Computed values

KLaP4O12 (P21, monoclinic) | r²SCAN | mean atoms-in-molecules (AIM) basin volume for K 20.2 Å³ | mean atoms-in-molecules (AIM) basin volume for La 18.0 Å³ | mean atoms-in-molecules (AIM) basin volume for P 2.9 Å³ | mean atoms-in-molecules (AIM) basin volume for O 16.8 Å³
Li2AlBO4 (I-4) | r²SCAN | K_0 128 GPa
Eu3GdO4Cl4 (Pmm2, orthorhombic) | r²SCAN | energy above hull (E_hull) 1 meV per atom | E_coh per atom 5.27 eV atom⁻¹ | crystallographic density D_x 6.40 g cm⁻³
NdZnAsO (P4/nmm, tetragonal) | HSE06 (remark: 4f levels left out) | computed E_gap 1.61 eV; vs expt.: band gap 1.9 eV (optical)
Ge3Te2Se (P3m1) | r²SCAN and r²SCAN+rVV10 (remark: signs depend on the cell's orientation) | electronic part of the linear electro-optic coefficient r51 6.07 pm/V | electronic part of the linear electro-optic coefficient r22 -4.40 pm/V | electronic part of the linear electro-optic coefficient r13 4.81 pm/V | electronic part of the linear electro-optic coefficient r33 0.40 pm/V
HfZrFeNi (F-43m) | r²SCAN | mean atomic volume 16.1 Å³ per atom
LaGaSe3 (C2/m, monoclinic) | r²SCAN+rVV10 | electron occupation of the 4p subshell per selenium atom 4.6 | centre of gravity of the occupied Se 4p states with respect to the top of the valence band -2.22 eV
Ge0.42Se0.23S0.35 glass | r²SCAN+rVV10 (remark: a learned potential made the glass; this method failed its lab check; its conductivities tend to be low) | AF thermal conductivity at 100 K 0.169 W/mK | AF thermal conductivity at 150 K 0.185 W/mK | AF thermal conductivity at 200 K 0.193 W/mK | AF thermal conductivity at 250 K 0.197 W/mK | AF thermal conductivity at 400 K 0.202 W/mK | AF thermal conductivity at 500 K 0.203 W/mK
ScPtAu2 (P4mm) | r²SCAN | DOS at E_F 0.26 per eV per atom
Sc3Zn3Ga (Imm2, orthorhombic) | r²SCAN | electron occupation of the 3d subshell per scandium atom 2.0 | DOS-weighted average of E − E_F over occupied Sc 3d states -1.44 eV | electron occupation of the 3d subshell per zinc atom 9.9 | DOS-weighted average of E − E_F over occupied Zn 3d states -7.31 eV | electron occupation of the 4s subshell per gallium atom 1.4 | DOS-weighted average of E − E_F over occupied Ga 4s states -6.67 eV
SrSnGe (P3m1, trigonal) | HSE06 | computed band gap including spin-orbit coupling 0.00 eV
As0.14Sb0.36Se0.5 glass | r²SCAN+rVV10 (remark: a learned potential made the glass) | mass density ρ_m 5.15 g cm⁻³